Hf3Cu4Ge2 (P-62m) | DFT-r2SCAN | single-axis rms displacement u_rms (Hf, 298 K) 0.067 Å | single-axis rms displacement u_rms (Cu, 298 K) 0.079 Å | single-axis rms displacement u_rms (Ge, 298 K) 0.065 Å
CdZnO2 (Pmn2_1), evaluated at temperature T = 300 K | DFT-r2SCAN | a-axis phonon thermal conductivity κ_ph 13 W m-1 K-1 | κ_L along b 9.0 W m-1 K-1 | c-axis lattice thermal conductivity 8.7 W m-1 K-1
LiNd5Se8 (I-4) | r²SCAN+rVV10 | effective hole mass parallel to the ab plane 0.66 m₀ | m_h* along c 3.2 m₀
LaPdCu2 (Cmcm) | DFT-r2SCAN | ρ × λ (worst axis) 30.8 ×10⁻¹⁶ Ω m²
C7H7CoNO6 (C2/c) | r²SCAN+rVV10 shifted to the HSE06 gap | threshold energy for direct absorption of 1 per micrometer 3.77 eV | calculated absorption onset energy minus bandgap 0.03 eV | threshold energy for direct absorption of 10 per micrometer 3.88 eV | direct contribution to the absorption coefficient at 589 nm 0.00 per μm | ideal solar cell efficiency η (thickness L = 0.5 μm, direct absorption) 0.3 %
YTh2As2Se (Immm) | r²SCAN+rVV10 | formation energy -1.7 eV per atom
MgIrRuNiC (Pmmm) | DFT (LDA) | formation energy -0.1 eV per atom
ScZrSnC (P6_3mc) | PBEsol + spin-orbit coupling | a-axis plasma energy 4.4 eV | c-axis plasma frequency 1.0 eV
C14H11NO4 (C2/c) | r²SCAN+rVV10 | hull distance 179 meV/atom | cohesive energy of the solid 5.29 eV per atom | crystallographic density D_x 1.53 g/cc
Si3Ge(210) [P-4m2] [diamond structure (310)] deposited on CdGeAs2(110) [I-42d] | r²SCAN+rVV10 with HSE06 band edges | valence band offset (Si3Ge relative to CdGeAs2) 0.260 eV | conduction band offset (Si3Ge relative to CdGeAs2) 0.631 eV
ZrTi3N (Pm-3m) | DFT-r2SCAN | reflectance at 450 nm 59 % | reflectance at 550 nm 53 % | reflectance at 633 nm 54 % | reflectance at 650 nm 55 %
NaNiF4 (P2_1/c) | r²SCAN+U | fully spin-polarised energy range at the top of the valence band 0.35 eV | absolute difference between majority- and minority-spin CBM energies 1.38 eV
MnCoP (Pnma), (100) slab, terminated by Mn over Co | DFT-r2SCAN | change in distance of the outermost Mn atoms from the slab midplane on relaxation -0.18 Å
Ga7Sn3 (C2/m) | PET-OMat-S (machine-learned potential) (remark: doubtful: it relaxed to a cell whose proportions differ from the given one's by over 8%) | formation energy 0.0 eV per atom
Mg3NiRu2Sn3 (P-62m) | DFT-r2SCAN | λ at the reflectance dip 520 nm | dip reflectivity R_dip 38 %
β-SeO2, biaxially strained by -0.8% in the (001) plane | G0W0+BSE | binding energy of the lowest Q = 0 exciton 1.177 eV | lowest optically allowed excitonic transition energy 4.846 eV | refractive index at 589 nm including excitonic effects 2.115; vs experimental value: unstrained SeO2 (P42/mbc): refractive index = 1.76 (at 589 nm)
KMgSb (P4/nmm) | DFT-r2SCAN | formation energy -0.8 eV per atom
AuS (C2/m), evaluated at temperature T = 300 K | r²SCAN+rVV10 | a-axis phonon thermal conductivity κ_ph 2.7 W m-1 K-1 | κ_L along b 28 W m-1 K-1 | c-axis lattice thermal conductivity 10 W m-1 K-1
fluorite NpO2 | DFT-r2SCAN (remark: has imaginary modes) | minimum phonon frequency (negative if imaginary) -277 1/cm | maximum phonon frequency 583 1/cm | highest Γ-point LO phonon wavenumber 553 1/cm; vs experimental value: zone-centre LO phonon = 568 cm⁻¹ (1LO Raman band, Raman spectroscopy)
open-framework Si (Si24), under +1.12% shear between [010] and [001] | spline MEAM (force field) (remark: without LO-TO splitting) | highest-frequency Γ mode without LO–TO splitting 613 1/cm; vs experimental value: unstrained Si (diamond cubic, Fd-3m): highest zone-centre phonon = 520 cm⁻¹ (single crystal, micro-Raman)
Cs2Li2PuS4 (C2/m) | r²SCAN+rVV10 shifted to the HSE06 gap | n_∞ 2.18 | high-frequency dielectric constant ε_∞ 4.77 | n(589 nm) 2.55 | static electronic birefringence 0.189 | birefringence at a wavelength of 589 nm 0.646 | threshold energy for direct absorption of 1 per micrometer 2.12 eV
CuPt3Sn4Te4 (P1) | rev-vdW-DF2 | formation energy -0.4 eV per atom
D03 Ta3W, (110) slab, 4.6 Å thick layer | MGGAC | E_vac − E_F 4.7 eV
Cu2MgMnS4 (I-42m), at 300 K | DFT-r2SCAN | median phonon mean free path for heat conduction 110 nm | median v_g (heat carriers) 2.5 km s⁻¹ | median relaxation time of heat-carrying phonons 39 ps